formula; symmetry; system; measured; theory; remark; result
V2W2CN3; Fmm2, no. 42; phosphorus-for-nitrogen substitution (next to 4 V and 2 W), 1/9 substitution; -; r2SCAN meta-GGA; -; "a 5.561 Å; lattice parameter b 5.730 Å; c-axis length 9.855 Å; doped-site bond distance d_avg, averaged over the 6 nearest neighbours 2.252 Å; atomic volume change ΔΩ/Ω0 3.874 %"
fluorite-type CoSi2; Fm-3m, no. 225; -; volume = 12.87 Å³/atom (diffraction); r²SCAN-L; -; average volume per atom 12.6 Å^3/atom
Na5WO4N; Cmc21, no. 36; (110) facet, terminated by NaO over NaO and NaWO; -; r2SCAN meta-GGA; -; surface energy σ 0.77 J/m²
orthorhombic ZrSi(111)/trigonal Te(10-10) junction; -; -; -; r²SCAN+rVV10; this method failed a lab check: work of separation; interface separation energy 1.27 J/m²
Ti2TaNbC4; P2/m; -; -; r2SCAN meta-GGA; -; "shear modulus 217 GPa; Young's modulus 521 GPa; Poisson coefficient 0.20; theoretical density 8.12 g cm⁻³; bulk modulus 292 GPa; universal elastic anisotropy (AU) 0.04"
Tl4PbSe3; I4/mcm; -; -; r²SCAN+rVV10; -; net magnetic moment μ 0.00 μ_B/atom
Ti3O5; C2/m, no. 12; -; -; r²SCAN+U; -; "elastic modulus c11 213 GPa; elastic modulus c12 97.1 GPa; elastic modulus c13 76.6 GPa; elastic modulus c22 405 GPa; elastic modulus c23 94.2 GPa; elastic modulus c33 285 GPa"
Y3ScO6; R-3; -; -; HSE06 hybrid DFT; -; "calculated Eg^dir 6.22 eV; calculated band gap in the presence of spin-orbit coupling 6.20 eV"
Ca2MgAs2; Cmc21; holes; -; r²SCAN+SOC; -; maximum power factor per unit relaxation time (PF/τ) for Seebeck magnitudes ≥ 100 μV/K at 600 K 18 ×10¹⁰ W/(m K² s)
VZn2; Cmcm, no. 63; -; -; r2SCAN meta-GGA; The state that began with all its spins parallel has moments of quite other sizes, and lies 110 meV per spin above this order in r2SCAN, which is far less than in the model. So its spins don't follow the model, and none of these values can be relied on; average spin moment per V atom including induced moments 1.68 μB
kyanite (Al2SiO5); -; -; -; r2SCAN meta-GGA; -; "vibrational Helmholtz free energy at 50 K 98 meV atom⁻¹; vibrational Helmholtz free energy at 100 K 98 meV atom⁻¹; vibrational Helmholtz free energy at 200 K 95 meV atom⁻¹; vibrational Helmholtz free energy at 298 K 87 meV atom⁻¹; vibrational Helmholtz free energy at 600 K 33 meV atom⁻¹; vibrational Helmholtz free energy at 1000 K -90 meV atom⁻¹"
Y3AsTe2; C2/m, no. 12; -; -; r²SCAN+rVV10; -; "plasma energy ħω_p 3.57 eV; r.m.s. Fermi speed 5.73 ×10⁵ m/s; λ × ρ0 22.9 ×10⁻¹⁶ Ω m²; ωp,min 2.94 eV; largest principal plasma frequency 3.90 eV; resistivity–mean free path product along the best axis 19.3 ×10⁻¹⁶ Ω m²"
Sc5Te3; P63/mcm, no. 193; -; -; PET-OMAD-S (machine-learned potential); -; "shear modulus (VRH average) 26.56 GPa; isotropic Young's modulus in the Voigt–Reuss–Hill (VRH) scheme 71.16 GPa; elastic constant C11 115.8 GPa; elastic constant C12 67.85 GPa; elastic constant C13 41.45 GPa; elastic constant C33 133.3 GPa"
Ag2CdSnTe3S; Cm, no. 8; -; -; r²SCAN+rVV10 with independent particles and HSE06's gap, at long wavelengths; -; "IPA birefringence Δn(0) in the static limit 0.162; long-wavelength refractive index (IPA) 3.08"
monoclinic ZrO2; P21/c, no. 14; complex of an aluminum-for-zirconium substitution and an oxygen-site vacancy; -; HSE06 hybrid DFT; -; "magnetic moment (q = +2) 1 μB; magnetic moment (q = +1) 0 μB; magnetic moment (q = 0) 1 μB; magnetic moment (q = -1) 0 μB"
TaRhGa; P63/mmc, no. 194; -; -; r2SCAN meta-GGA; -; "shear modulus 55.5 GPa; Young's modulus 153 GPa; Poisson coefficient 0.38; theoretical density 13 g cm⁻³; bulk modulus 211 GPa; universal elastic anisotropy (AU) 1.6"
ordered Mg0.5Hg0.5S; R3m, no. 160; neutral mercury-site vacancy, Hg-rich regime; -; r2SCAN meta-GGA; -; Δμ_tot 0.0 μB
Na2NiH6; Fm-3m; -; -; HSE06 hybrid DFT; -; "optical permittivity ε_opt 3.14; refractive index n 1.77; optical birefringence 0.000; sub-bandgap reflectance 0.078; electronic dipole polarizability 8.65 Å³ per formula unit"
MgMo2Si2; P4/mbm, no. 127; -; -; DFT (PBEsol); -; "a 6.601 Å; c-axis length 3.299 Å; theoretical density 6.293 g cm⁻³; avg. NN distance rNN 2.494 Å"
cubic Ag(111)/cubic MgAl2O4(111) junction, lattice match 3; -; -; -; r²SCAN+rVV10; -; "minimum interfacial distance 2.31 Å; interface dipole barrier 2.43 eV"
BaLa2S4; I-42d, no. 122; -; -; r2SCAN meta-GGA; -; "powder SHG coefficient 4.61 pm/V; maximum SHG coefficient d for parallel pump and harmonic polarizations 6.29 pm/V; Miller δ 0.027 pm/V"
MgAg5Sb; P4/mmm, no. 123; -; -; r2SCAN meta-GGA; -; "plasma energy ħω_p 6.82 eV; r.m.s. Fermi speed 9.81 ×10⁵ m/s; λ × ρ0 11.0 ×10⁻¹⁶ Ω m²; ωp,min 6.51 eV; largest principal plasma frequency 7.39 eV; resistivity–mean free path product along the best axis 9.90 ×10⁻¹⁶ Ω m²"
chalcopyrite CuGaSe2; -; at 600 kelvin; -; r2SCAN meta-GGA; -; "lattice contribution to the thermal conductivity parallel to a 3.5 W/m·K; κL along b 3.5 W/m·K; phonon thermal conductivity parallel to c 3.8 W/m·K"
AuSnAs; C2, no. 5; -; -; HSE06+SOC; -; "number density of carriers of each sign without doping at room temperature 2.9e+17 per cm³; number density of carriers of each sign without doping at 600 K 5.1e+18 per cm³; number density of carriers of each sign without doping at 900 K 2.2e+19 per cm³"
CaLa2TiO6; R-3, no. 148; -; -; r2SCAN meta-GGA; -; "La quadrupolar coupling constant CQ (absolute value) 87.3 MHz; highest pure quadrupole resonance frequency of lanthanum 18.7 MHz; zz component of the Ti electric-field-gradient tensor in its principal axis system 0.127 ×10²¹ V/m²; asymmetry parameter of the electric field gradient at Ti 0.00; Ti quadrupolar coupling constant CQ (absolute value) 0.759 MHz; highest pure quadrupole resonance frequency of titanium 0.163 MHz"
La2Ni4CuGa3; P-4m2, no. 115; -; -; r2SCAN meta-GGA; -; "ε1 at 633 nm -7.9; imaginary permittivity ε″ at 633 nm 19"
Ti2AuAl; P4/mmm, no. 123; -; -; r2SCAN meta-GGA; -; net magnetic moment μ 0.52 μ_B/atom
Ca2BiO2(AsO4); Cmc21; -; -; HSE06 hybrid DFT; -; "calculated Eg^dir 4.58 eV; calculated band gap in the presence of spin-orbit coupling 4.16 eV; calculated lowest direct bandgap including spin-orbit interaction 4.18 eV"
CaAlOsO6; P-31c, no. 163; -; -; r2SCAN meta-GGA; -; calculated Eg 0.00 eV
TbCr2Si2; I4/mmm, no. 139; -; -; r2SCAN meta-GGA; -; incompressibility 102 GPa
Y2SnSe4; C2/m, no. 12; holes; -; HSE06+SOC; -; "Seebeck coefficient at 900 K and a carrier concentration of 1e+18 cm⁻³ 566 μV K⁻¹; Seebeck coefficient at 900 K and a carrier concentration of 1e+19 cm⁻³ 374 μV K⁻¹; Seebeck coefficient at 900 K and a carrier concentration of 1e+20 cm⁻³ 190 μV K⁻¹; Seebeck coefficient at 900 K and a carrier concentration of 1e+21 cm⁻³ 70 μV K⁻¹"
PdGe2; Fm-3m, no. 225; -; -; r2SCAN meta-GGA; -; "occupation n_4d per Pd atom 9.2; barycentre of the filled part of the Pd 4d band referenced to the Fermi energy -4.17 eV; occupation n_4s per Ge atom 1.5; barycentre of the filled part of the Ge 4s band referenced to the Fermi energy -8.46 eV; occupation n_4p per Ge atom 2.5; barycentre of the filled part of the Ge 4p band referenced to the Fermi energy -3.84 eV"